First-principles data

compound & symmetry & method & remark & bulk over shear modulus & longitudinal sound speed [km/s] & transverse sound speed [km/s] & mean sound speed [km/s] & Debye temperature [K] & minimum lattice thermal conductivity [W/(m K)] & experiment \\
\hline
monoclinic V$_4$Mo$_3$Cr$_2$ & C2/m, monoclinic & r2SCAN & metallic, and in good metals electrons carry most of the heat & 3.26 & 6.42 & 3.00 & 3.37 & 421 & 1.2 & - \\
zircon-type LuPO4 & I41/amd & r2SCAN & - & 2.15 & 6.36 & 3.41 & 3.80 & 502 & 1.4 & longitudinal speed of sound 6.4 km/s (as a Hill average, from the elastic constants), transverse speed of sound 3.35 km/s (as a Hill average, from the elastic constants), mean speed of sound 3.748 km/s (single crystal, Hill average of earlier measured single-crystal elastic constants), Debye temperature 495 K (as a Hill average, from the elastic constants) \\
triclinic C$_9$H$_6$N$_6$ & P$\bar{1}$, triclinic & r2SCAN+rVV10 & - & 1.97 & 3.69 & 2.03 & 2.26 & 317 & 0.95 & - \\
tetragonal Mg$_2$Ir$_3$PdSi$_4$ & P$\bar{4}$m2, tetragonal & r2SCAN & metallic, and in good metals electrons carry most of the heat & 3.45 & 5.15 & 2.35 & 2.65 & 315 & 0.87 & - \\
monoclinic BaMg$_{11}$Zn & C2/m, monoclinic & r2SCAN & metallic, and in good metals electrons carry most of the heat & 1.42 & 5.32 & 3.21 & 3.55 & 364 & 0.78 & - \\
tetragonal HfTaCu$_2$Ge$_4$ & P4mm, tetragonal & r2SCAN & metallic, and in good metals electrons carry most of the heat & 1.66 & 5.04 & 2.91 & 3.23 & 386 & 0.97 & - \\
orthorhombic CaCoGa$_4$ & Pmma, orthorhombic & r2SCAN & metallic, and in good metals electrons carry most of the heat & 1.54 & 4.92 & 2.90 & 3.21 & 372 & 0.90 & - \\
Fe2PtGe & P4/mmm & r2SCAN & metallic, and in good metals electrons carry most of the heat & 3.61 & 4.48 & 2.02 & 2.27 & 284 & 0.83 & - \\
monoclinic Y$_4$Bi$_2$TeSe & P2/m, monoclinic & r2SCAN+rVV10 & metallic, and in good metals electrons carry most of the heat & 1.71 & 4.10 & 2.35 & 2.61 & 254 & 0.52 & - \\
BaCr2P2 & I4/mmm & r2SCAN & metallic, and in good metals electrons carry most of the heat & 1.62 & 4.77 & 2.78 & 3.08 & 335 & 0.77 & - \\
LaZr2Pt2 & I4/mmm & r2SCAN & metallic, and in good metals electrons carry most of the heat & 3.07 & 4.10 & 1.95 & 2.20 & 228 & 0.54 & - \\
orthorhombic Mn$_2$CuGe$_2$ & Pmma, orthorhombic & r2SCAN & metallic, and in good metals electrons carry most of the heat & 1.57 & 4.94 & 2.90 & 3.21 & 392 & 1.0 & - \\